Computed values

| Compound | Symmetry | Case | Theory | Remark | Result | measured |
|---|---|---|---|---|---|---|
| layered Li2MnO3 | C2/m | - | r2SCAN+U | the magnetic order is undecided | maximum on-site magnetic moment 2.61 μ_B; Js 0.00 T; lowest energy among non-FM spin configurations, referenced to FM 0.0 meV per magnetic atom | ordered moment 2.296 μB (single crystal, for Mn, 10 K, single-crystal neutron diffraction) |
| calcium magnesium sulfide (CaMgS2) | #166 | - | r2SCAN | - | principal component of the electric field gradient at the calcium site -0.42 ×10²¹ V/m²; ηQ(Ca) 0.00; magnitude of e²qQ/h at the Ca site 0.411 MHz; highest-frequency Ca NQR line 0.088 MHz; principal component of the electric field gradient at the magnesium site 0.173 ×10²¹ V/m²; ηQ(Mg) 0.00 | - |
| MnCoNiAl | F-43m | - | r2SCAN | - | dNN(Co–Al) 2.48 Å; dNN(Mn–Co) 2.48 Å; dNN(Mn–Ni) 2.48 Å | - |
| Ca5Bi3O | I4/mcm | - | HSE06 | - | calculated E_gap with SO coupling 0.00 eV | - |
| calcium lanthanum rhodium oxide (CaLa3Rh4O14) | #166 | - | r2SCAN | the magnetic order is undecided | magnetic moment 0.2 μ_B/atom | - |
| C1 Ge2 Mo1 W1 Y2 | #8 | - | SevenNet-0 (machine-learned potential) | - | formation energy -0.6 eV/atom | - |
| K4 O4 Si1 | #14 | electron transport | HSE06+SOC | - | Seebeck coefficient α for a doping density of 1e+18/cm³ at 600 K -492 μV/K; Seebeck coefficient α for a doping density of 1e+19/cm³ at 600 K -296 μV/K; Seebeck coefficient α for a doping density of 1e+20/cm³ at 600 K -124 μV/K | - |
| magnesium cobalt fluoride (MgCoF4) | #109 | - | r2SCAN+U | - | root-mean-square displacement of Mg along one axis at 0 K 0.050 Å; root-mean-square displacement of Co along one axis at 0 K 0.041 Å; root-mean-square displacement of F along one axis at 0 K 0.061 Å | - |
| Ba2Ga2SiO7 | P21 | holes | HSE06+SOC | The holes are so heavy that they may hop rather than move in bands, which the calculation assumes | Seebeck coefficient α for a doping density of 1e+18/cm³ at 300 K 748 μV/K; Seebeck coefficient α for a doping density of 1e+19/cm³ at 300 K 549 μV/K; Seebeck coefficient α for a doping density of 1e+20/cm³ at 300 K 350 μV/K; Seebeck coefficient α for a doping density of 1e+21/cm³ at 300 K 143 μV/K | - |
| Nb4WMn5 | P4/mmm | - | r2SCAN | - | stiffness matrix element C11 463 GPa; stiffness matrix element C12 138 GPa; stiffness matrix element C13 140 GPa; stiffness matrix element C33 455 GPa; stiffness matrix element C44 85.2 GPa; stiffness matrix element C66 85.5 GPa | - |
| (001)-oriented ordered MoGe1.5Si0.5 surface | #99 | - | r2SCAN | - | γ_surf 1.5 J m-2 | - |
| Ba6Pd2Ag | P-31m | - | r2SCAN | - | hyperbolic window width 0.00 eV; mean imaginary part of the interband dielectric function from 800 to 2500 nm 23 | - |
| Cl1 Cs2 F5 Re1 | #107 | - | r2SCAN | - | largest on-site spin moment (sphere-integrated) 1.43 μ_B | - |
| Li2H4TeO6 | C2/m | - | r2SCAN+D4 | - | magnetic moment 0.0 μ_B/atom | - |
| HfZr5N6 | C2/m | - | r2SCAN | - | stiffness matrix element C46 45.6 GPa | - |
| calcium tin sulfide (CaSn2S4) | #62 | - | HSE06 | - | calculated bandgap 2.0 eV | - |